{"compound": "pyrochlore AgSbO₃", "method": "r²SCAN", "volume [Å³/atom]": 14, "measured": "volume = 13.44 Å³/atom (298 K, diffraction)"}
{"compound": "Tl2Cu3RhF12", "space_group": "C2/m", "method": "r2SCAN+U", "electrons per atom (filled shells, Rh 4d)": 6.6, "band centre from the valence band top (filled shells, Rh 4d) [eV]": -3.28, "electrons per atom (filled shells, F 2p)": 5.6, "band centre from the valence band top (filled shells, F 2p) [eV]": -3.73}